Calculated properties

formula; space group; method; result; experiment
barium metal-I; -; DFT-PBE; "G_iso 5.63 GPa; isotropic modulus of elasticity E 13.9 GPa; orientation-averaged Poisson's ratio 0.236; elastic stiffness coefficient c11 11.8 GPa; elastic stiffness coefficient c12 7.3 GPa; elastic stiffness coefficient c13 7.3 GPa"; shear modulus 4.86 GPa (A2, 298 K), Young's modulus 12.8 GPa (bcc, 300 K, annealed), Poisson's ratio 0.28 (A2, 298 K), C11 12.6 GPa (single crystal), C12 8 GPa (single crystal)
GdB6; Pm-3m; hybrid DFT (HSE06); "G_iso 102 GPa; isotropic modulus of elasticity E 257 GPa; orientation-averaged Poisson's ratio 0.264; elastic stiffness coefficient c11 490 GPa; elastic stiffness coefficient c12 27.4 GPa; elastic stiffness coefficient c13 27.4 GPa"; Young's modulus 209 GPa (polycrystal, 96.7% dense), C11 467 GPa (single crystal, 200 K, ultrasonic), C12 51 GPa (single crystal, 200 K, ultrasonic)
hexagonal zinc(II) sulfide; -; MS2; "G_iso 34.6 GPa; isotropic modulus of elasticity E 90.8 GPa; orientation-averaged Poisson's ratio 0.312; elastic stiffness coefficient c11 129 GPa; elastic stiffness coefficient c12 61.6 GPa; elastic stiffness coefficient c13 47.6 GPa"; shear modulus 33.3 GPa (single crystal), Young's modulus 87.3 GPa (single crystal), Poisson's ratio 0.31 (single crystal), C11 124 GPa (single crystal, ultrasonic), C12 66.3 GPa, C13 50.9 GPa
CdSb; Pbca; DFT-PBE; "G_iso 17.7 GPa; isotropic modulus of elasticity E 46.1 GPa; orientation-averaged Poisson's ratio 0.304; elastic stiffness coefficient c11 57.2 GPa; elastic stiffness coefficient c12 30.2 GPa; elastic stiffness coefficient c13 25.1 GPa"; -
calcite CaCO3; R-3c; HSE06+D3; "G_iso 35.0 GPa; isotropic modulus of elasticity E 92.3 GPa; orientation-averaged Poisson's ratio 0.318; elastic stiffness coefficient c11 165 GPa; elastic stiffness coefficient c12 66.6 GPa; elastic stiffness coefficient c13 61.4 GPa"; shear modulus 31.81 GPa (calcite, 298 K, Hill average from measured single-crystal stiffnesses, ultrasonic pulse), Young's modulus 84 GPa (calcite, polycrystal, quasi-isotropic average), Poisson's ratio 0.317 (calcite, 298 K, Hill average from measured single-crystal stiffnesses, ultrasonic pulse), C11 144.5 GPa (calcite, single crystal, 298 K), C12 57.9 GPa (Brillouin spectroscopy), C13 53.4 GPa (calcite, single crystal, 298 K)
huntite-type gadolinium iron borate; -; DFT-PBEsol; "G_iso 47.4 GPa; isotropic modulus of elasticity E 130 GPa; orientation-averaged Poisson's ratio 0.372; elastic stiffness coefficient c11 304 GPa; elastic stiffness coefficient c12 185 GPa; elastic stiffness coefficient c13 106 GPa"; -
chalcopyrite AGS; No. 122; revPBE+D3; "G_iso 10.4 GPa; isotropic modulus of elasticity E 29.7 GPa; orientation-averaged Poisson's ratio 0.425; elastic stiffness coefficient c11 84.8 GPa; elastic stiffness coefficient c12 56.9 GPa; elastic stiffness coefficient c13 59.0 GPa"; shear modulus 19 GPa, Young's modulus 52 GPa, Poisson's ratio 0.37, C11 87.9 GPa (tetragonal, single crystal, 298 K), C12 56 GPa (average of published measurements), C13 59.2 GPa (tetragonal, single crystal, 298 K)
rock-salt lithium fluoride; -; PBE0; "G_iso 52.6 GPa; isotropic modulus of elasticity E 128 GPa; orientation-averaged Poisson's ratio 0.213; elastic stiffness coefficient c11 124 GPa; elastic stiffness coefficient c12 49.2 GPa; elastic stiffness coefficient c13 49.2 GPa"; shear modulus 48.82 GPa (NaCl structure, polycrystal, 298 K, Voigt-Reuss-Hill average of single-crystal constants, from single-crystal elastic constants), Young's modulus 91 GPa, Poisson's ratio 0.214, C11 112 GPa (cubic, single crystal, 298 K), C12 42 GPa (300 K)
rock-salt LaTe; Fm-3m; r2SCAN+D3; "G_iso 24.1 GPa; isotropic modulus of elasticity E 63.8 GPa; orientation-averaged Poisson's ratio 0.325; elastic stiffness coefficient c11 155 GPa; elastic stiffness coefficient c12 13.6 GPa; elastic stiffness coefficient c13 13.6 GPa"; -
hcp yttrium; No. 194; BLYP; "G_iso 23.9 GPa; isotropic modulus of elasticity E 59.7 GPa; orientation-averaged Poisson's ratio 0.248; elastic stiffness coefficient c11 71.1 GPa; elastic stiffness coefficient c12 23.3 GPa; elastic stiffness coefficient c13 22.6 GPa"; shear modulus 25.5 GPa (α), Young's modulus 66.3 GPa (derived from other measured elastic data), Poisson's ratio 0.24 (polycrystal, 298 K), C11 79.51 GPa (α, hcp, single crystal, 300 K, adiabatic), C12 29.2 GPa (295 K, measured values compiled by Hearmon), C13 21 GPa
galena (PbS); Fm-3m; MS2; "G_iso 32.0 GPa; isotropic modulus of elasticity E 81.4 GPa; orientation-averaged Poisson's ratio 0.272; elastic stiffness coefficient c11 144 GPa; elastic stiffness coefficient c12 17.0 GPa; elastic stiffness coefficient c13 17.0 GPa"; shear modulus 31.9 GPa (galena, single crystal, 298 K), Young's modulus 70.2 GPa (300 K, from measured sound speeds, ultrasonic pulse-echo), Poisson's ratio 0.27 (cubic, polycrystal, 293 K), C11 127 GPa (galena, single crystal, 298 K), C12 28.9 GPa (galena, 298 K)
alunite (KAl3(SO4)2(OH)6); -; SCAN; "G_iso 54.1 GPa; isotropic modulus of elasticity E 129 GPa; orientation-averaged Poisson's ratio 0.190; elastic stiffness coefficient c11 195 GPa; elastic stiffness coefficient c12 52.9 GPa; elastic stiffness coefficient c13 28.8 GPa"; -
AlB2-type titanium diboride; -; DFT-PBEsol; "G_iso 269 GPa; isotropic modulus of elasticity E 604 GPa; orientation-averaged Poisson's ratio 0.122; elastic stiffness coefficient c11 676 GPa; elastic stiffness coefficient c12 72.4 GPa; elastic stiffness coefficient c13 113 GPa"; shear modulus 263 GPa, Young's modulus 560 GPa (hexagonal), Poisson's ratio 0.11 (ceramic, hot pressed), C11 690 GPa (hexagonal, single crystal, 298 K), C12 48.98 GPa (single crystal, 300 K), C13 93 GPa (single crystal, dynamic resonance)
cubic Laves phase cerium dialuminide; -; optB86b-vdW; "G_iso 49.0 GPa; isotropic modulus of elasticity E 121 GPa; orientation-averaged Poisson's ratio 0.231; elastic stiffness coefficient c11 160 GPa; elastic stiffness coefficient c12 32.2 GPa; elastic stiffness coefficient c13 32.2 GPa"; Poisson's ratio 0.168
chalcopyrite copper indium telluride; -; PBE0; "G_iso 21.8 GPa; isotropic modulus of elasticity E 56.6 GPa; orientation-averaged Poisson's ratio 0.299; elastic stiffness coefficient c11 65.1 GPa; elastic stiffness coefficient c12 37.9 GPa; elastic stiffness coefficient c13 37.8 GPa"; Young's modulus 64 GPa (chalcopyrite, ultrasound), Poisson's ratio 0.313
orthorhombic antimony(III) sulfide; -; r2SCANh; "G_iso 13.3 GPa; isotropic modulus of elasticity E 32.8 GPa; orientation-averaged Poisson's ratio 0.236; elastic stiffness coefficient c11 20.3 GPa; elastic stiffness coefficient c12 11.8 GPa; elastic stiffness coefficient c13 7.9 GPa"; -
rock-salt cesium hydride; -; PBE+D3; "G_iso 7.41 GPa; isotropic modulus of elasticity E 17.8 GPa; orientation-averaged Poisson's ratio 0.201; elastic stiffness coefficient c11 25.1 GPa; elastic stiffness coefficient c12 2.3 GPa; elastic stiffness coefficient c13 2.3 GPa"; -
orthorhombic LaGaO3; Pnma; MS2; "G_iso 84.4 GPa; isotropic modulus of elasticity E 218 GPa; orientation-averaged Poisson's ratio 0.290; elastic stiffness coefficient c11 272 GPa; elastic stiffness coefficient c12 103 GPa; elastic stiffness coefficient c13 113 GPa"; -
FeGe(OH)6; No. 1; PBE+U; "G_iso 46.5 GPa; isotropic modulus of elasticity E 115 GPa; orientation-averaged Poisson's ratio 0.237"; -
cubic hafnium(IV) nitride; No. 220; MS2; "G_iso 150 GPa; isotropic modulus of elasticity E 378 GPa; orientation-averaged Poisson's ratio 0.259; elastic stiffness coefficient c11 475 GPa; elastic stiffness coefficient c12 155 GPa; elastic stiffness coefficient c13 155 GPa"; -